When MgZn3S4 [P-43m] is calculated with r2SCAN, the field gradient's asymmetry (S) is 0.00, the quadrupole coupling size (S) is 7.74 MHz and the highest NQR line (S) is 3.87 MHz.

We ran r²SCAN+rVV10 on C12H11Cl3N3Ru [P-1, #2] and found that its magnetisation is 0.034 T.

When Ba on Cs's site in CsSbH2Cl8 [P-1] (in equilibrium with the phases into which the crystal would decompose) is calculated with r²SCAN+rVV10 with HSE06 band edges (remark: further charges may be stable), the formation energy with Fermi level in mid gap is 0.02 eV.

We ran r2SCAN on the 237Np Mössbauer spectrum of RbNpO4 [P21/c] and found that its isomer shift against NpAl2 (Np) is -76 mm/s, its quadrupole coupling (Np) is 160.75 mm/s, its field gradient Vzz (Np) is 82.2 ×10²¹ V/m² and its field gradient's asymmetry (Np) is 0.49.

We ran r²SCAN+U on BaMoF6 [R-3, #148] and found that its formation energy is -3.3 eV/atom.

When Co4B6O13 [I-43m, #217] is calculated with HSE06, the sizes of the largest moments within atomic spheres (Co) is 2.53 μB.

When Ca2RhPd3Ga4 [P-4m2] is calculated with r2SCAN, the resistivity times mean free path along worst axis is 19.9 ×10⁻¹⁶ Ω m².

When leningradite (PbCu3V2O8Cl2) is calculated with r2SCAN, the hole mass (along b) is 0.70 m_e, the hole mass (along c) is 4.0 m_e and the hole mass (along a) is 4.0 m_e.

When AcMgReO6 [P312, #149] is calculated with r2SCAN, the energy above hull is 12 meV/atom, the cohesive energy is 5.96 eV/atom, the density is 7.08 g/cm³ and the formation energy with spin-orbit coupling is -2.638 eV/atom.

We ran r2SCAN on CaBiGaB2O7 [Cmm2, #35] and found that its electronic permittivity is 3.91, its ionic permittivity is 16.4, its refractive index is 1.98, its birefringence is 0.079, its reflectance below the gap is 0.108 and its electronic polarisability is 15.5 Å³ per formula unit.

We ran r2SCAN on Rb2TeBr3ClI2 [Cm, #8] and found that its volume is 38 Å³/atom.

When AlWO3(OH)3 [P63, #173] is calculated with r²SCAN+rVV10, the volume is 10 Å³/atom.

We ran r²SCAN+rVV10 on Ba2CBi [C2, #5] and found that its magnetic moment is 0.0 μB/atom.

We ran r²SCAN+rVV10 on C9H14N3O10S3Sm [P-1, #2] and found that its electron effective mass is 12.00 m_e.

We ran r2SCAN on the (100) surface of LiCuFe3Se4 [P-43m] and found that its surface energy is 0.6 J/m2.

We ran r2SCAN on wurtz-kesterite Li2ZnSnSe4 and found that its nearest neighbours (Zn–Se) is 2.45 Å, its nearest neighbours (Li–Se) is 2.54 Å and its nearest neighbours (Sn–Se) is 2.54 Å.

We ran r2SCAN on La5B4N9 [Pbcm, #57] and found that its mean Bader charge (La) is 1.96 e, its mean Bader charge (B) is 2.19 e and its mean Bader charge (N) is -2.06 e.

When FeWO3F2 [Cmcm, #63] is calculated with HSE06, the sizes of the largest moments within atomic spheres (Fe) is 3.40 μB.

When tetragonal strontium zirconate [I4/mcm, #140] is calculated with r2SCAN, the gap slope with pressure is 24.7 meV/GPa, the computed gap slope with log volume is -3.84 eV and the hydrostatic bulk modulus is 155 GPa. Experiment gives SrZrO3 (Pnma) a bulk modulus of 157 GPa (powder, quoted from McKnight et al. and Knight and Bull).

We ran PBEsol on H_{i}^0 in Mn2Rh6B [Fm-3m, #225] (cell size N_atoms = 36) (remark: doubtful: the result may have an error that comes from the set-up or the analysis) and found that its largest spin moment on one atom is 3.519 μB.

We ran r²SCAN with HSE06 band edges on Si_{Hf} in HfSnSi2O7 [C2, #5] (remark: further charges may be stable) and found that its zero phonon line (electron capture at charge +1) is 2.65 eV, its relaxation energy (electron capture at charge +1) is 1.30 eV, its mean phonon energy (electron capture at charge +1) is 63 meV, its classical barrier to nonradiative capture (electron capture at charge +1) is 0.35 eV, its emission peak if radiative (electron capture at charge +1) is 1.35 eV and its emission width at 300 K (electron capture at charge +1) is 0.74 eV.

When Ti3Nb2Fe4CuAs5 [I-4m2, #119] is calculated with HSE06, the computed least direct gap is 0.93 eV.

When La4Ge5Si2 [P2/m, #10] is calculated with r2SCAN, the bulk modulus is 73 GPa.

When Ta2Zr3VN6 [P-6m2, #187] is calculated with LAK, the formation energy is -1.4 eV/atom.

When La2Cu3GaGe4 [P-4m2] is calculated with r2SCAN, the mean interband ε2 from 800 to 2500 nm is 37.

We ran r2SCAN on MgAg2Ga [P4/mmm, #123] and found that its resistivity times mean free path along worst axis is 9.54 ×10⁻¹⁶ Ω m².

We ran r2SCAN on ordered Hf0.5Zr2.5N2 [C2/m, #12] and found that its formation energy is -1.6 eV/atom.

When Sr2Hf3O8 [C2/m, #12] (at a temperature of 300 K) is calculated with r2SCAN, the frequency below which heat is carried (50%) is 48 cm-1 and the frequency below which heat is carried (90%) is 136 cm-1.

When Yb2Pa2O7 [Fd-3m] is calculated with r2SCAN, the volume is 14 Å³/atom.

We ran HSE06 on Tl5AuCl4 [I4/m, #87] and found that its computed band gap is 0.9 eV.

We ran r2SCAN on CaCeN2 [R-3m] and found that its electron mass (in the ab plane) is 14 m_e and its electron mass (along c) is 5.1 m_e.

When CaLa2Cr2Ti2O12 [C2, #5] is calculated with r²SCAN+U, the largest spin moment within a sphere is 1.63 μB and the best other order less best altermagnet is -10 meV per magnetic atom.